First-principles data

Ba3ReN4I (space group P21/m) was studied in r²SCAN+rVV10, where its heat of formation equals -1.27 eV per atom.

Within r²SCAN, Ta2HSe4 (space group R3m) is found to have a mass per unit volume of 7.97 g/cm³, a decomposition energy (negative if stable) of 1 meV atom⁻¹, an atomization energy per atom of 4.94 eV per atom and an electronic density of states at the Fermi level N(EF) of 0.20 per eV per atom.

Within r²SCAN, protoenstatite (MgSiO3) is found to have an electronic contribution to the dielectric constant of 2.68, a lowest zone-center optical phonon frequency of 78 1/cm and a highest phonon frequency at Γ with the non-analytical term correction of 1158 1/cm. Measurements on MgSiO3 (Pbca) find an electronic permittivity of 2.66 (along c, 60 K, polarised infrared reflectance).

Within PBE+D3(BJ), a sheet of InGa5Te6 (space group Cm) (1 layer) is found to have a cleavage energy of 0.32 J/m2.

HfTaAl3C4 (space group P-6m2) (under uniaxial strain of +1.6% in the [1-100] direction) was studied in GGA-PBEsol, where its electronic density of states near the Fermi level (within about 0.4 eV) equals 0.133 states/eV per atom, its E_strain equals 3.013 meV atom⁻¹ and its axial stress under uniaxial loading (tensile positive) equals 5.549 GPa.

BaCd2Sb2 (space group P-3m1) was studied in HSEsol, where its magnetic moment per atom equals 0.00 Bohr magnetons per atom.

Rh (space group Fm-3m) was studied in GGA-PBEsol, where its C44 equals 211.9 GPa, its Hill-averaged Poisson ratio equals 0.254, its longitudinal wave velocity of the polycrystalline aggregate equals 6.484 km/s, its isotropic aggregate VS equals 3.724 km/s and its ΘD (elastic) equals 516.7 K. Experiment gives it a C44 of 184 GPa (single crystal), a Poisson's ratio of 0.26 (fcc), a longitudinal speed of sound of 6190 m/s, a transverse speed of sound of 3465 m/s (polycrystal, 293 K) and a Debye temperature of 480 K (0 K).

FeH(OH)F2·H2O (space group C2/m) was studied in r²SCAN+rVV10, where its mass per unit volume equals 2.93 g/cm³ and its atomization energy per atom equals 3.86 eV per atom.

Sr2NiWO6 (space group P2) (double counting: following, kelvin: 600) was studied in PBEsol+DMFT at 600 K, paramagnetic, where its DMFT band gap in the paramagnetic phase equals 2.2 eV, its largest screened local moment along one axis from paramagnetic DMFT equals 1.8 Bohr magnetons and its largest instantaneous local magnetic moment along one axis from DMFT equals 1.89 Bohr magnetons. Experiment gives Sr2NiWO6 (I4/m) a band gap of 3.17 eV (powder, diffuse reflectance).

Sr2CuWO6 (space group I4/m) was studied in r²SCAN, where its mass per unit volume equals 6.94 g/cm³.

Within r²SCAN+U+rVV10, 2H-BaNiO3 is found to have a mass per unit volume of 6.23 g/cm³ and a decomposition energy (negative if stable) of -72 meV atom⁻¹.

Within r²SCAN, TiNb2Re (space group Fm-3m) is found to have a heat of formation of -0.20 eV per atom.

Within r²SCAN, Sr(ClO4)2 (space group C2/m) is found to have a mass per unit volume of 3.39 g/cm³, a decomposition energy (negative if stable) of 106 meV atom⁻¹ and an atomization energy per atom of 3.16 eV per atom. In experiments on Sr(ClO4)2 (phase not stated), the density is 3 g/cm³ (298 K).

Within r²SCAN+rVV10, KNaCu2Te2 (space group P-3m1) is found to have a magnetic moment per atom of 0.00 Bohr magnetons per atom.

Within r²SCAN+U, AlCrF5 (space group Cmmm) is found to have a magnetic moment per atom of 0.00 Bohr magnetons per atom.

FeBrCl2 (space group C2/c) was studied in r²SCAN+U+rVV10, where its mass per unit volume equals 3.79 g/cm³ and its decomposition energy (negative if stable) equals 82 meV atom⁻¹.

Sr6La2NiC (space group P-3m1) was studied in r²SCAN, where its mass per unit volume equals 3.53 g/cm³, its atomization energy per atom equals 3.14 eV per atom and its electronic density of states at the Fermi level N(EF) equals 0.55 per eV per atom.

fluorite-type NiSi2 (under uniaxial strain of -1.5% in the [001] direction) was studied in GFN1-xTB (tight binding), where its E_strain equals 0.259 meV atom⁻¹ and its axial stress under uniaxial loading (tensile positive) equals -0.250 GPa.

Within r²SCAN+U, LiMg2Mn3O8 (space group Cm) is found to have a mass per unit volume of 4.05 g/cm³.

Within r²SCAN+rVV10, WSCl4 (space group P-1) is found to have a computed electronic band gap of 2.01 eV.

Cs2Li2FeO4 (space group C2/m) was studied in r²SCAN, where its mass per unit volume equals 4.59 g/cm³ and its atomization energy per atom equals 3.97 eV per atom.

Within r²SCAN, NaTaO3 (space group R-3) is found to have a mass per unit volume of 6.52 g/cm³, a decomposition energy (negative if stable) of 28 meV atom⁻¹ and an atomization energy per atom of 6.38 eV per atom. In experiments on NaTaO3 (Pnma), the density is 7.127 g/cm³ (single crystal).

Li7V2O2Cl9 (space group Immm) was studied in r²SCAN+U+rVV10, where its magnetic moment per atom equals 0.00 Bohr magnetons per atom.

Pd was studied in r²SCAN, where its bulk resistivity at room temperature equals 9.6 micro-ohm cm. As measured, Pd (Fm-3m) has a resistivity of 10.8 μΩ cm (293 K).

Within r²SCAN, Rb2Sr2W3O12 (space group R-3) is found to have an electronic contribution to the dielectric constant of 4.66, a lowest zone-center optical phonon frequency of 33 1/cm and a highest phonon frequency at Γ with the non-analytical term correction of 915 1/cm.

Within GGA-PBEsol, zinc-blende AlAs (space group F-43m) (-0.5% uniaxial strain along [001]) (remark: doubtful: the result may have an error that comes from the set-up or the analysis) is found to have a conduction-band effective mass of 0.32 m_0. In the lab, unstrained AlAs (zinc blende, F-43m) shows an electron mass of 0.71 m_e (density-of-states).

LiFeF4 (space group C2) was studied in r²SCAN+U, where its mass per unit volume equals 3.55 g/cm³ and its decomposition energy (negative if stable) equals 20 meV atom⁻¹.

Within r²SCAN, PbV2O6 (space group P-31m) is found to have a mean atomic volume of 12.6 Å^3/atom.

BaBiI (space group P4/nmm) was studied in r²SCAN+rVV10, where its minimum plasma frequency over polarization directions equals 0.14 eV, its solar-weighted absorptance of a planar surface equals 45 %, its −Re(ε)/Im(ε) at a wavelength of 633 nm equals 0.00 and its power reflection coefficient at 633 nm equals 64 %.

Within GGA-PBEsol, NiSi3P4 (space group I-42m) (+1% biaxial strain parallel to (001)) is found to have a relative change in the (001) interplanar spacing of -0.957 %.

Within r²SCAN+U, Co2(PO4)(OH) (space group Pnnm) is found to have a mass per unit volume of 3.77 g/cm³ and a decomposition energy (negative if stable) of -21 meV atom⁻¹.

wurtzite SiC (wurtzite-type initial configuration) was studied in GFN1-xTB (tight binding), where its longitudinal wave velocity of the polycrystalline aggregate equals 11.37 km/s, its isotropic aggregate VS equals 6.721 km/s and its ΘD (elastic) equals 987.4 K. In the lab, SiC (3C, F-43m) shows a Debye temperature of 1200 K. In the lab, SiC (phase not stated) shows a transverse speed of sound of 7.43 km/s (ultrasonic). In the lab, SiC (α, P63mc) shows a longitudinal speed of sound of 12.06 km/s (ceramic, 1% voids, 3.177 g/cm3).